Calculated properties

Within SOGGA11, ThBi (P6_3/mmc) is found to have a polycrystalline shear modulus in the Voigt-Reuss-Hill approximation of 27.51 GPa, a Young's modulus E in the Hill approximation of 73.01 GPa, a ΔE relative to the CsCl-type structure of 23.43 meV per atom, a VRH Poisson's ratio of 0.327, a longitudinal wave velocity of the polycrystalline aggregate of 3.142 km s⁻¹ and a shear sound speed (polycrystalline) of 1.594 km s⁻¹.

Within MACE-MPA-0 (machine-learned potential), Pb4S2SeTe (R3m) is found to have a polycrystalline shear modulus in the Voigt-Reuss-Hill approximation of 21.91 GPa, a Young's modulus E in the Hill approximation of 56.41 GPa, an elastic modulus C11 of 71.64 GPa, an elastic modulus C12 of 26.41 GPa, an elastic modulus C13 of 34.66 GPa and an elastic modulus C33 of 62.57 GPa.

Ti4MoCo3 (P4/mmm) was studied in PET-OMat-S (machine-learned potential), where its polycrystalline shear modulus in the Voigt-Reuss-Hill approximation equals 52.44 GPa, its Young's modulus E in the Hill approximation equals 141.9 GPa, its elastic modulus C11 equals 235.4 GPa, its elastic modulus C12 equals 154.0 GPa, its elastic modulus C13 equals 107.4 GPa and its elastic modulus C33 equals 243.7 GPa.

Ca2C (Fm-3m) was studied in GGA-PBEsol, where its polycrystalline shear modulus in the Voigt-Reuss-Hill approximation equals 30.52 GPa, its Young's modulus E in the Hill approximation equals 77.76 GPa, its elastic modulus C11 equals 149.3 GPa, its elastic modulus C12 equals 11.30 GPa and its elastic modulus C44 equals 16.40 GPa.

Within SevenNet-0 (machine-learned potential), InGa4Al2P7 (R3m) is found to have a polycrystalline shear modulus in the Voigt-Reuss-Hill approximation of 28.68 GPa, a Young's modulus E in the Hill approximation of 76.03 GPa, an elastic modulus C11 of 114.0 GPa, an elastic modulus C12 of 53.56 GPa, an elastic modulus C13 of 49.10 GPa and an elastic modulus C33 of 122.5 GPa.

Cs2MgPbSeS3 (Cm) was studied in SevenNet-l3i5 (machine-learned potential), where its polycrystalline shear modulus in the Voigt-Reuss-Hill approximation equals 5.89 GPa, its Young's modulus E in the Hill approximation equals 15.69 GPa, its max. Γ phonon freq. (computed cell) equals 307.9 1/cm, its ΔE_mix vs. I-42m Cs2MgPbSe4 and I-42m Cs2MgPbS4 equals 0.980 meV per atom, its VRH Poisson's ratio equals 0.333 and its longitudinal wave velocity of the polycrystalline aggregate equals 2.377 km s⁻¹.

Within GFN1-xTB (tight binding), GaAl2PAs2 (Immm) is found to have a polycrystalline shear modulus in the Voigt-Reuss-Hill approximation of 34.01 GPa, a Young's modulus E in the Hill approximation of 89.75 GPa, a VRH Poisson's ratio of 0.320, a longitudinal wave velocity of the polycrystalline aggregate of 5.143 km s⁻¹, a shear sound speed (polycrystalline) of 2.649 km s⁻¹ and a Debye temperature from elastic constants of 340.9 K.

Ti2V4Co5Ir (Imm2) was studied in PET-OMat-S (machine-learned potential), where its polycrystalline shear modulus in the Voigt-Reuss-Hill approximation equals 40.56 GPa, its Young's modulus E in the Hill approximation equals 113.2 GPa, its max. Γ phonon freq. (computed cell) equals 289.8 1/cm, its ΔE_mix vs. Immm Ti6Co5Ir and Immm V6Co5Ir equals 13.47 meV per atom, its VRH Poisson's ratio equals 0.396 and its longitudinal wave velocity of the polycrystalline aggregate equals 5.281 km s⁻¹.

InGa2P2Bi (Cm) was studied in GGA-PBEsol, where its polycrystalline shear modulus in the Voigt-Reuss-Hill approximation equals 32.80 GPa, its Young's modulus E in the Hill approximation equals 83.44 GPa, its VRH Poisson's ratio equals 0.272, its longitudinal wave velocity of the polycrystalline aggregate equals 4.255 km s⁻¹, its shear sound speed (polycrystalline) equals 2.382 km s⁻¹ and its Debye temperature from elastic constants equals 269.4 K.

Within PET-MAD-S 1.6 (machine-learned potential), Hg6S2Te3Se (P1) is found to have a polycrystalline shear modulus in the Voigt-Reuss-Hill approximation of 13.20 GPa, a Young's modulus E in the Hill approximation of 36.05 GPa, a max. Γ phonon freq. (computed cell) of 254.3 1/cm, a ΔE_mix vs. Cmc21 Hg3SSe2 and Cmc21 Hg3STe2 of 3.012 meV per atom, a VRH Poisson's ratio of 0.365 and a longitudinal wave velocity of the polycrystalline aggregate of 2.847 km s⁻¹.

Within r²SCAN, HfSiO4 (I41/amd) is found to have a polycrystalline shear modulus in the Voigt-Reuss-Hill approximation of 117.8 GPa, a Young's modulus E in the Hill approximation of 304.2 GPa, an elastic modulus C11 of 460.8 GPa, an elastic modulus C12 of 74.09 GPa, an elastic modulus C13 of 158.6 GPa and an elastic modulus C33 of 506.5 GPa. In experiments on it, the Young's modulus is 297 GPa (powder, nanoindentation).

NaPbSb (P63mc) was studied in PET-MAD-S 1.6+D3(BJ) (machine-learned potential), where its polycrystalline shear modulus in the Voigt-Reuss-Hill approximation equals 15.38 GPa, its Young's modulus E in the Hill approximation equals 38.37 GPa, its elastic modulus C11 equals 50.03 GPa, its elastic modulus C12 equals 17.29 GPa, its elastic modulus C13 equals 16.12 GPa and its elastic modulus C33 equals 33.57 GPa.

PtPdIn (C2/m) was studied in MACE-MPA-0 (machine-learned potential), where its polycrystalline shear modulus in the Voigt-Reuss-Hill approximation equals 40.31 GPa, its Young's modulus E in the Hill approximation equals 110.3 GPa, its VRH Poisson's ratio equals 0.369, its longitudinal wave velocity of the polycrystalline aggregate equals 3.782 km s⁻¹, its shear sound speed (polycrystalline) equals 1.725 km s⁻¹ and its Debye temperature from elastic constants equals 225.1 K.

Pb4CdHgS4Se2 (P1) was studied in PET-OMat-S (machine-learned potential), where its polycrystalline shear modulus in the Voigt-Reuss-Hill approximation equals 11.66 GPa, its Young's modulus E in the Hill approximation equals 29.69 GPa, its max. Γ phonon freq. (computed cell) equals 249.0 1/cm, its ΔE_mix vs. Cm Pb2CdS2Se and Cm Pb2HgS2Se equals 0.076 meV per atom, its VRH Poisson's ratio equals 0.273 and its longitudinal wave velocity of the polycrystalline aggregate equals 2.304 km s⁻¹.

Fe3Al5 (P4/mmm) was studied in PET-OMat-S (machine-learned potential), where its polycrystalline shear modulus in the Voigt-Reuss-Hill approximation equals 104.3 GPa, its Young's modulus E in the Hill approximation equals 253.8 GPa, its elastic modulus C11 equals 267.6 GPa, its elastic modulus C12 equals 102.2 GPa, its elastic modulus C13 equals 99.20 GPa and its elastic modulus C33 equals 214.8 GPa.

Nb3V3Mo6Si4 (P1) was studied in PET-MAD-S 1.6 (machine-learned potential), where its polycrystalline shear modulus in the Voigt-Reuss-Hill approximation equals 123.5 GPa, its Young's modulus E in the Hill approximation equals 305.1 GPa, its max. Γ phonon freq. (computed cell) equals 364.5 1/cm, its ΔE_mix vs. R32 V3Mo3Si2 and R32 Nb3Mo3Si2 equals 26.03 meV per atom, its VRH Poisson's ratio equals 0.235 and its longitudinal wave velocity of the polycrystalline aggregate equals 6.688 km s⁻¹.

MnNi2 (C2/m) was studied in MEAM (force field), where its polycrystalline shear modulus in the Voigt-Reuss-Hill approximation equals 66.74 GPa, its Young's modulus E in the Hill approximation equals 178.1 GPa, its VRH Poisson's ratio equals 0.334, its longitudinal wave velocity of the polycrystalline aggregate equals 5.668 km s⁻¹, its shear sound speed (polycrystalline) equals 2.829 km s⁻¹ and its Debye temperature from elastic constants equals 419.4 K.

Within SevenNet-l3i5 (machine-learned potential), MgMo2Pt3 (P4/mmm) is found to have a polycrystalline shear modulus in the Voigt-Reuss-Hill approximation of 67.00 GPa, a Young's modulus E in the Hill approximation of 180.4 GPa, an elastic modulus C11 of 312.5 GPa, an elastic modulus C12 of 113.7 GPa, an elastic modulus C13 of 151.4 GPa and an elastic modulus C33 of 298.6 GPa.

CuAgO3 (P2) (2 + 2 superlattice) was studied in MACE-MPA-0+D3(BJ) (machine-learned potential), where its polycrystalline shear modulus in the Voigt-Reuss-Hill approximation equals 32.38 GPa, its Young's modulus E in the Hill approximation equals 86.12 GPa, its VRH Poisson's ratio equals 0.330, its longitudinal wave velocity of the polycrystalline aggregate equals 4.476 km s⁻¹, its shear sound speed (polycrystalline) equals 2.255 km s⁻¹ and its Debye temperature from elastic constants equals 334.1 K.

NbIrSi (F-43m) was studied in r²SCAN, where its polycrystalline shear modulus in the Voigt-Reuss-Hill approximation equals 92.58 GPa, its Young's modulus E in the Hill approximation equals 243.4 GPa, its elastic modulus C11 equals 313.3 GPa, its elastic modulus C12 equals 171.9 GPa and its elastic modulus C44 equals 110.9 GPa.

Zr2W3N5 (P-6m2) was studied in PET-MAD-S 1.6 (machine-learned potential), where its polycrystalline shear modulus in the Voigt-Reuss-Hill approximation equals 150.7 GPa, its Young's modulus E in the Hill approximation equals 378.1 GPa, its elastic modulus C11 equals 467.3 GPa, its elastic modulus C12 equals 178.3 GPa, its elastic modulus C13 equals 122.1 GPa and its elastic modulus C33 equals 532.0 GPa.

Within GGA-PBEsol, YSc2InN4 (Pmmm) is found to have a polycrystalline shear modulus in the Voigt-Reuss-Hill approximation of 117.8 GPa, a Young's modulus E in the Hill approximation of 293.2 GPa, a VRH Poisson's ratio of 0.244, a longitudinal wave velocity of the polycrystalline aggregate of 7.698 km s⁻¹ and a shear sound speed (polycrystalline) of 4.478 km s⁻¹.

HgZn3S3Se (P3m1) was studied in PET-OMAD-S (machine-learned potential), where its polycrystalline shear modulus in the Voigt-Reuss-Hill approximation equals 22.24 GPa, its Young's modulus E in the Hill approximation equals 59.95 GPa, its elastic modulus C11 equals 95.83 GPa, its elastic modulus C12 equals 48.29 GPa, its elastic modulus C13 equals 43.91 GPa and its elastic modulus C33 equals 130.9 GPa.

HfNi2B2 (I4/mmm) was studied in PET-OMat-S (machine-learned potential), where its polycrystalline shear modulus in the Voigt-Reuss-Hill approximation equals 135.2 GPa, its Young's modulus E in the Hill approximation equals 340.4 GPa, its elastic modulus C11 equals 361.5 GPa, its elastic modulus C12 equals 189.5 GPa, its elastic modulus C13 equals 152.4 GPa and its elastic modulus C33 equals 410.6 GPa.